DFT results

| crystal | space group | case | experiment | theory | remark | result |
|---|---|---|---|---|---|---|
| kesterite Cu2ZnGeTe4 | - | - | - | rSCAN | doubtful: it includes the strain energy of another functional's geometry | formation energy from the elements -0.23 eV/atom |
| Y8AuSe4S3 | R-3m | - | - | DFT-r2SCAN | - | bulk modulus 81 GPa |
| Mo0.75W0.25Se2 on HfNCl | - | - | - | r²SCAN+rVV10 with HSE06 band edges | this method failed a lab check: barrier for holes | VBO (HfNCl − Mo0.75W0.25Se2) -1.945 eV |
| Li2Si3O7 | Cmc21 | - | - | DFT-r2SCAN | - | magnetization M 0.00 Bohr magnetons per atom |
| In2O(PO4) | P-1 | - | - | r²SCAN + SOC | - | valence-band spin-splitting energy 0.00 meV; k-linear spin-splitting coefficient of the valence band 0.00 eV Å; conduction band spin-splitting energy 0.00 meV; SOC-induced spin-splitting parameter α (conduction band) 0.00 eV Å |
| CaLaCuGa (1 1 0) surface | F-43m | 7.7 Å film | - | HSE12s | - | near-Fermi-level density of states (DOS, window half-width ≈ 0.2 eV) 0.500 states/eV per atom |
| Cs2CePu2Se6 | C2/m | - | - | r²SCAN+rVV10 | - | splitting between the top valence band and the next same-spin band 0.00 eV; depth of the opposite-spin valence-band top below the VBM 1.03 eV |
| BaCo(PO4)F | P212121 | - | - | r²SCAN+U | - | b-axis hole mass m_h,b 30 m₀ |
| WAlO4 | Cmmm | -0.75% uniaxial strain along [010] | - | r²SCAN-L | - | near-Fermi-level density of states (DOS, window half-width ≈ 0.2 eV) 0.171 states/eV per atom |
| NaLiReBr6 | P-31c | - | - | r²SCAN+rVV10 shifted to the HSE06 gap | - | calculated onset energy in excess of the band gap E_g 0.10 eV; absorption threshold for vertical transitions at α = 10 μm⁻¹ 2.99 eV; optical absorption coefficient for vertical transitions at a wavelength of 589 nm 0.00 per μm; η_max of an ideal 0.5 μm thick solar cell (direct transitions only) 6.4 % |
| monoclinic ZrO2 | - | - | - | DFT-r2SCAN | - | κ_L along the highest-κ direction at 300 K (r2SCAN, BTE) 11.61 W/(m·K) |
| BaO (001) (rock salt structure)/Na (110) interface | - | - | - | r²SCAN+rVV10 | this method failed a lab check: a work of adhesion's change between two substrates | work of separation (WoS) 0.29 J m⁻²; work of adhesion (limited to the metal's work of cohesion) 0.29 J m⁻²; equilibrium wetting angle θ_eq 85 deg |
| B2 CoGa | - | at 6 GPa | CoGa (Pm-3m) at ambient pressure: volume 11.92 Å³/atom (diffraction) | DFT-PBEsol | - | volume 11.1 Å^3/atom |
| K2MnNb6Cl18 | R-3 | - | - | r²SCAN+U | - | pressure derivative of the band gap 1.9 meV/GPa; calculated volumetric deformation potential of the energy gap -0.05 eV; calculated dE_g^dir/d ln V -0.04 eV; relative change in magnetic moment per unit volumetric strain, (dM/M)/(dV/V) 0.00; inverse volume compressibility 28.9 GPa |
| MgMn5Ti(PO4)6 | P1 | - | - | DFT-HSE06 | - | maximum absolute site-projected moment within Mn spheres 4.30 Bohr magnetons |
| Cu2SiS3 | Imm2 | - | - | HSE06 + SOC | - | intrinsic conductivity normalised by the relaxation time τ at 600 K 0.00021 ×10¹⁸ per Ω m s; intrinsic conductivity normalised by the relaxation time τ at 900 K 0.014 ×10¹⁸ per Ω m s |
| ZrTa6C3S6 | C2/m | - | - | DFT-r2SCAN | - | calculated bandgap energy 0.00 eV |
| V3WSi2 | Fmm2 | - | - | DFT-PBEsol | - | lowest zone-centre optic mode frequency (negative when imaginary) 125.1 cm^-1; electron-phonon coupling constant λ 0.822; mean free path of electrons at 300 K 1.972 nm |
| Y4Ni2Pd | I-42d | - | - | DFT-r2SCAN | - | plasma frequency ω_p 1.79 eV; RMS Fermi velocity 2.29 ×10⁵ m/s; electrical resistivity times electron MFP 39.4 ×10⁻¹⁶ Ω m²; lowest plasma frequency ω_p 1.70 eV; plasma frequency along the direction where it is highest 1.94 eV; product of resistivity and electron mean free path along the most favourable axis 38.6 ×10⁻¹⁶ Ω m² |
| Ba4Ag3Ga | Pmm2 | - | - | DFT-r2SCAN | - | abs. cross section per particle volume (small sphere in water, 400–700 nm) 35 μm²/μm³; abs. cross section per particle volume (small sphere in water, 700–1350 nm) 7.9 μm²/μm³ |
| MgAu2Zn | P4/mmm | - | - | DFT-r2SCAN | - | mean Bader charge on magnesium atoms 1.63 e; mean Bader charge on gold atoms -1.07 e; mean Bader charge on zinc atoms 0.51 e |
| CaZnNp2O8 | Cmmm | - | - | DFT-r2SCAN | - | formation energy relative to the convex hull 27 meV/atom; atomisation energy per atom 5.78 eV/atom; mass per unit volume 7.31 g/cm³; SOC-corrected formation energy -2.904 eV/atom |
| La2Ag2Zn3 | C2/m | - | - | DFT-r2SCAN | - | modulus of rigidity (G) 19.7 GPa; Young's modulus E 53.4 GPa; Poisson's ratio 0.36; mass per unit volume 7.48 g/cm³; inverse volume compressibility 57.6 GPa; universal anisotropic index 2.2 |
| Ti2Ni8IrPtAl4 | Pmmm | - | - | DFT-r2SCAN | - | r²SCAN adhesion energy per unit area on copper (001) 2.91 J m⁻²; interfacial energy with Cu(001) (r2SCAN) 0.69 J m⁻²; W_ad/W_coh with Cu(001) (r2SCAN) 0.83 |